Simulation summary

[r2SCAN+rVV10] La4IrSeS2 (P2/m): G = 35.1 GPa, tensile modulus = 91.0 GPa, lateral contraction ratio ν = 0.29, volumetric mass density = 6.93 g/cm³, inverse volume compressibility = 72.5 GPa, universal anisotropy index A^U = 0.75
[r2SCAN+rVV10] Fm-3m Al(111) on I4/mmm Pa(110): ideal work of separation = 2.75 J m⁻², shortest film–substrate distance = 2.87 Å, work function of the film minus that of the substrate = 0.460 eV
[GW (G0W0@r2SCAN)] CaCu2SiS4 (I-42m), +1.6% uniaxial strain along [100]: calculated minimum direct energy gap = 2.809 eV
[r²SCAN] LaMg3Zn (P21/m): absolute value of the nuclear quadrupole coupling constant of zinc = 6.18 MHz, highest-frequency Zn NQR line = 1.68 MHz
[r²SCAN] TiSiC2 (P3m1), (10-13) surface (remark: may be polar): surface energy = 2.0 J m⁻²
[r2SCANh] Sr4TiTa3O12 (Im-3m): volumetric mass density = 7.37 g/cm³, energy relative to competing phases = 51 meV/atom
[r2SCAN+U] Ga3TiO6 (P-1): formation enthalpy = -2.4 eV per atom
[r²SCAN] PdCu24Al7 (Imm2): calculated energy gap = 0.0 eV
[r²SCAN] Ag4Zn8Al (Pmm2): unscreened Drude ħω_p = 6.70 eV, smallest eigenvalue of the unscreened plasma frequency tensor = 5.67 eV, lowest plasmon frequency = 11.33 eV, localized surface plasmon resonance quality factor −ε1/ε2 at 633 nm = 0.70, percentage of solar radiation absorbed by an opaque slab = 23 %, fraction of daylight transmitted by a 10-nm-thick film = 20 %
[r2SCAN+U] bridgmanite (MgSiO3) (Pnma): volume = 8 Å3/atom; vs measured: volume 8.13 Å³/atom (diffraction)
[HSE06 + spin-orbit coupling] Sr2Sb2O2Te3 (C2/m), conduction electrons: thermoelectric power at 900 K and a carrier density of 1e+19 cm⁻³ = -386 μV/K, thermoelectric power at 900 K and a carrier density of 1e+20 cm⁻³ = -280 μV/K
[r²SCAN] Cs3SrCu2(SCN)7 (I-42m): absolute value of the nuclear quadrupole coupling constant of copper = 18.6 MHz, highest-frequency Cu NQR line = 9.35 MHz
[r²SCAN] PbTaF7 (P21/m): √⟨u²⟩ per Cartesian component for Pb at 298 K = 0.119 Å, √⟨u²⟩ per Cartesian component for Ta at 298 K = 0.092 Å, √⟨u²⟩ per Cartesian component for F at 298 K = 0.145 Å
[r2SCAN+rVV10] B2H6 (P21/c): average Bader volume of B = 3.5 Å3, average Bader volume of H = 10.5 Å3
[r2SCAN+rVV10] Ni(111) on V2O5(001) (shcherbinaite structure) (remark: this method failed a lab check: a work of adhesion's change between two substrates): ideal work of separation = 1.44 J m⁻², W_adh (upper limit 2 × metal surface energy) = 1.44 J m⁻², contact angle θ = 115 °
[r2SCAN, for its lowest face] BaBe2N2 (I4/mcm): surface energy = 0.84 J m⁻², surface ionization energy = 1.23 eV
[r²SCAN] BaSrNp2O6 (Cmmm): size of the spin moment per neptunium atom with spin-orbit interaction included = 2.44 μ_B
[r2SCAN shifted to the HSE06 gap] Na3LiAg4F8 (C2/m): n(589 nm, E ⊥ ab) = 1.65, refractive index at 589 nm for light polarized along b = 1.67, index of refraction for a-polarized light (589 nm) = 1.68
[r²SCAN] Ca3Be2(HPO4)2(PO4)2·4H2O (P21/c): principal component of the electric field gradient at the beryllium site = 0.121 ×10²¹ V/m², Be-site field-gradient asymmetry parameter = 0.98, absolute value of the nuclear quadrupole coupling constant of beryllium = 0.155 MHz, highest-frequency Be NQR line = 0.089 MHz
[r²SCAN] Cs2RuCl2F4 (Fmmm): electron effective mass along a = 27 m_0
[r2SCAN+rVV10] ZrSeSBr2 (P-1): single-layer thickness (outermost atoms, center to center) = 4.32 Å, repeat distance per layer in the bulk = 6.59 Å, distance of closest approach between atoms of different layers = 3.54 Å
[GGA-PBEsol] Cr2Tl (I4/mmm): lowest Γ-point phonon frequency excluding acoustic modes (imaginary reported as negative) = 125.3 cm⁻¹
[r2SCAN+rVV10 with HSE06 band edges] Cu2GeS3(010) contacted by Cu(110) (remark: this method failed a lab check: a barrier's change between two metals on one substrate): electron injection barrier = 0.522 eV, hole injection barrier = 0.708 eV
[r²SCAN] AgMg2WO6 (P1): formation enthalpy = -2.1 eV per atom
[r2SCAN+rVV10] C17H12O3S (P21): C 2p orbital occupancy per atom = 2.7, normalized first moment of the occupied C 2p projected density of states about the VBM = -5.22 eV, H 1s orbital occupancy per atom = 0.6, normalized first moment of the occupied H 1s projected density of states about the VBM = -6.01 eV, O 2p orbital occupancy per atom = 4.6, normalized first moment of the occupied O 2p projected density of states about the VBM = -4.36 eV
[r2SCAN + spin-orbit coupling] VCo2Pd (R-3m): magnetic anisotropy constant K = 0.76 MJ/m³, magnetocrystalline energy = 0.077 meV per magnetic atom, magnetic anisotropy field HK = 7.2 T, magnetic hardness parameter κ = 3.71, theoretical limit of the magnetic energy product (BH)_max = 14 kJ/m³, spin part of the magnetisation = 0.26 T
[r²SCAN] Ba3Ir2Ga4 (C2/m): orbital-resolved DOS at EF for Ba 5d (eV⁻¹ per Ba atom) = 0.54, orbital-resolved DOS at EF for Ir 5d (eV⁻¹ per Ir atom) = 0.52, orbital-resolved DOS at EF for Ga 4s (eV⁻¹ per Ga atom) = 0.059, orbital-resolved DOS at EF for Ga 4p (eV⁻¹ per Ga atom) = 0.51
[PBE0] bixbyite In2O3 (Ia-3), Ti–Mg defect pair (Ti_In–Mg_In): complex binding energy ((Mg_In-Ti_In) (q = +1) formed from Mg_In (q = 0) + Ti_In (q = +1), positive if bound) = 0.12 eV, complex binding energy ((Mg_In-Ti_In) (q = 0) formed from Mg_In (q = -1) + Ti_In (q = +1), positive if bound) = 0.43 eV
[r2SCAN with HSE06 band edges] zinc-blende GeSi, Si-site Hf, at the allowed chemical potentials that minimize its formation energy: defect formation energy ΔHD,q (q = +1, EF = EV) = 4.03 eV, defect formation energy ΔHD,q (q = 0, EF = EV) = 4.18 eV, defect formation energy ΔHD,q (q = -1, EF = EV) = 5.09 eV, defect formation energy ΔHD,q (q = -2, EF = EV) = 6.61 eV, defect formation energy ΔHD,q (q = -3, EF = EV) = 7.96 eV
[HSE] α-Ge, S–In defect pair (S_Ge–In_Ge) (remark: a level of In_Ge–S_Ge(-1) may be missing): acceptor ionization energy (-/0) = 0.72 eV, (-/0) level's depth below the conduction band minimum = 0.03 eV
[r²SCAN] Hf4TaN4 (I4/m): imaginary part of the interband dielectric function at 3 eV = 12, imaginary part of the interband dielectric function at 5 eV = 5.7
[r²SCAN] Mn2ZnGa2 (C2/m): C44 = 16.2 GPa, C55 = 54.8 GPa, C66 = 49.8 GPa, C15 = -13.6 GPa, C25 = -9.3 GPa, C35 = -31.4 GPa